CaPt2AuB [P4mm] by r²SCAN → bulk modulus 153 GPa
UAs2 [P4/nmm] by BLYP → volume 23.1 Å³ per atom; vs experiment: volume = 21.15 Å³/atom (diffraction)
Eu2MgH6 [P-3m1] by r²SCAN → magnetic moment 1.56 μB per atom
SrAg6Sb2 [P4/mmm] by r²SCAN → formation energy -0.24 eV per atom
sillimanite (Al2SiO5) [Pnma], interstitial Al (Al_i) by r2SCAN with HSE06 band edges (remark: further charges may be stable) → unpaired electrons (charge +3) 0.00, unpaired electrons (charge +2) 1, unpaired electrons (charge +1) 0.00, unpaired electrons (charge 0) 1, unpaired electrons (charge -2) 1
Hf2N [P42/mnm], (101) surface by r2SCAN+rVV10 → work function 3.40 eV
IrCo5 (10-10) [P-62m], 15.1 Å thin film by HSE06 → calculated band gap 0.00 eV
Hf3Mo3AsP2 [P-62m] by r²SCAN → mean interband ε2 from 800 to 2500 nm 20